Calculations on tetragonal LiCuMoO4 (lithium copper molybdenum oxide) (I-4, #82) with DFT (PBE) yield a volume per atom of 14.1 Å3/atom.
When CsPbCl3 (Pnma) is measured, the surface ionisation energy is 6.8 eV (film, UPS aligned with DFT DOS). Calculations on the (110) face of orthorhombic caesium lead chloride (Pnma, #62) with r2SCAN+rVV10 yield a surface semi-local DFT ionization potential (IP) of 5.55 eV and a CBM depth below vacuum (semi-local functional) of 2.82 eV.
Calculations on rhombohedral lithium hexafluorobismuthate (LiBiF6) (R-3, #148) with r2SCAN+rVV10 yield a net spin moment of 0.00 μB/atom.
With DFT (PBE), we obtain for orthorhombic MgCd3Se2S2 (Cmm2, #35) (1/1 superlattice) a volume per atom of 27.1 Å3/atom.